According to r²SCAN, hexagonal GdZnTl (space group P63/mmc) has a site moments (Gd) of 7.27 μB.

According to r²SCAN, monoclinic RhPd8Pt2 (space group C2/m) has a site moments (Rh) of 1.43 μB and a site moments (Pt) of 0.49 μB.

According to r²SCAN, HfTi3Fe2 (space group P4/mmm) has a site moments (Fe) of 1.55 μB.

At the r²SCAN level, kagome iron monostannide shows a site moments (Fe) of 2.60 μB. Measurements on it find an ordered moment of 1.85 μB (hexagonal kagome (CoSn type), for Fe, 100 K).

At the r²SCAN level, orthorhombic FeCo5 (space group Cmmm) shows a site moments (Fe) of 3.00 μB.

At the r2SCAN+rVV10 level, orthorhombic Cs2NaCdAs2 (space group Ibam) shows a site moments (As) of 0.20 μB.

According to r²SCAN, Ce4AmN5 (space group I4/mmm) has a site moments (Am) of 5.72 μB.

According to r²SCAN, Ti2MnRh3 (space group Cmmm) has a site moments (Ti) of -0.08 μB and a site moments (Mn) of 3.95 μB.

At the r²SCAN level, hexagonal Sc2Zn3Al (space group P63/mmc) shows a site moments (Sc) of 0.15 μB.

At the r2SCAN+U level, rhombohedral NiTcF6 (space group R-3) shows a site moments (Ni) of -1.74 μB, a site moments (Tc) of 1.72 μB and a site moments (F) of 0.04 μB.

At the r2SCAN+U level, tetragonal LiCrF4 (space group I41md) shows a site moments (Cr) of 2.37 μB.

At the r²SCAN level, trigonal CoNi2 (space group P-3m1) shows a site moments (Co) of 1.99 μB and a site moments (Ni) of 0.78 μB.

According to r2SCAN+rVV10, trigonal TiMoTe3F (space group P3m1) has a site moments (Ti) of 0.75 μB.

According to r²SCAN, orthorhombic V6CrPt (space group Amm2) has a site moments (Cr) of 1.49 μB.

According to r2SCAN+U, Na2CeNpCl8 (space group P-1) has a site moments (Ce) of 1.00 μB and a site moments (Np) of 3.66 μB.

At the r²SCAN level, trigonal PuFeZn2H8 (space group P-3m1) shows a site moments (Pu) of 4.78 μB and a site moments (Fe) of 0.31 μB.